{"formula": "α-cristobalite GeO2", "measured": "GeO2 (P42/mnm): static permittivity = 14.5 (single crystal, in the basal plane, infrared reflectance)", "xc": "r2SCAN+D3(BJ)-ATM", "low-frequency dielectric constant": 5.5}
{"formula": "Bi10Mo3O24", "sg": "C2", "xc": "r²SCAN", "u_rms(O) along a at 298 K [Å]": 0.136, "rms displacement of O along the b axis at 298 K [Å]": 0.132, "rms displacement of O along c at 298 K [Å]": 0.138}
{"formula": "Sr3B2S6", "sg": "C2/c", "case": "(110) facet, terminated by Sr over S, from the bulk band edges", "xc": "HSE", "surface EA [eV]": 1.67}
{"formula": "Cu2In2TeS3", "sg": "C2", "xc": "HSE", "theoretical minimum direct band gap [eV]": 1.05, "theoretical fundamental gap including spin–orbit effects [eV]": 0.99}
{"formula": "Ni4BP", "sg": "P4/mmm", "xc": "r²SCAN", "remark": "metallic, and in good metals electrons carry most of the heat", "electronic contribution to the thermal conductivity at 300 K (Wiedemann–Franz law) [W/m-K]": 74, "B/G": 2.91, "longitudinal wave velocity [km s⁻¹]": 6.66, "speed of sound (transverse waves) [km s⁻¹]": 3.23, "average sound velocity [km s⁻¹]": 3.63, "characteristic Debye temperature Θ [K]": 494, "lower limit of lattice thermal conductivity [W/m-K]": 1.5}
{"formula": "N2O", "sg": "Pnma", "case": "at 1 GPa", "xc": "HSE06+D3", "softest optical mode frequency at q = 0 (negative if unstable) [1/cm]": 14.93}
{"formula": "Cu2CdSiSe4", "sg": "I-42m", "case": "(103) facet, terminated by Cu over Se, from the bulk band edges", "xc": "HSE", "surface EA [eV]": 4.15}
{"formula": "L12 VIr3", "xc": "r²SCAN", "vanadium electric field gradient (V_zz) [×10²¹ V/m²]": 0.00}
{"formula": "TlMoH2Cl8", "sg": "P-1", "xc": "r2SCAN+U+rVV10 shifted to the HSE06 gap", "theoretical onset energy in excess of the band gap E_g [eV]": 0.25, "energy at which direct absorption first reaches 10 per micrometre [eV]": 2.25, "direct contribution to the absorption coefficient at 589 nm [per μm]": 6.2, "η_max of an ideal 0.5 μm thick solar cell (direct transitions only) [%]": 23.2}
{"formula": "SrLaMgRuO6", "sg": "Pc", "xc": "HSE", "theoretical minimum direct band gap [eV]": 2.58}
{"formula": "Ba2ZnZrSe5", "sg": "Cmc21", "xc": "r2SCAN+rVV10", "m_h* along a [m_e]": 1.2, "hole effective mass along c [m_e]": 1.2, "hole effective mass along the b axis [m_e]": 1.4}
{"formula": "Si4Se3S", "sg": "C2", "xc": "LDA", "remark": "doubtful: it relaxed to a cell whose proportions differ from the given one's by over 8%", "theoretical E_g [eV]": 0.00}